Calculated properties

According to r2SCAN+rVV10, K3NdTm2S6 (space group C2/m) (remark: 4f levels left out) has an energy above the convex hull of 7 meV per atom and a crystallographic density Dx of 4.29 g/cm^3.
At the r2SCAN level, Al2O3 (space group R-3) shows a ΔE(VB1–VB2) of 0.00 eV.
According to r2SCAN, Sr3CuAu (space group C2/m) has an imaginary part of the dielectric constant due to interband transitions at 3 eV of 2.6 and an imaginary part of the dielectric constant due to interband transitions at 5 eV of 3.0.
At the r2SCAN with HSE06 band edges level, a NiSi/CdSe(10-10) Schottky junction (remark: this method failed a lab check: a barrier's change between two contacts on one III–V crystal; this method failed a lab check: a barrier's change between two nitrides or other such compounds on Si or Ge) shows a φBn of 0.12 eV and a φBp of 1.30 eV.
At the r2SCAN level, V2Pd (space group P4/nmm) shows a formation energy per atom of -0.20 eV/atom.
According to HSE06, the Na vacancy in Na8Ga2O7 (space group P21/c) (4e site (0.16, 0.5, 0.48)) (remark: further charges may be stable) has a (0/-) level relative to the valence band maximum of 0.87 eV and a (0/-) level's depth below the conduction band minimum of 3.11 eV.
According to r2SCAN, Th3P4-type La3Te4 has a volume per atom of 32.8 Å³ per atom. Experimentally, it has a volume of 31.79 Å³/atom (diffraction).
At the PBEsol level, SrZn2Cl4F2 (space group C2/m) shows an average high-frequency dielectric constant of 3.050 and a directionally averaged long-wavelength refractive index of 1.746.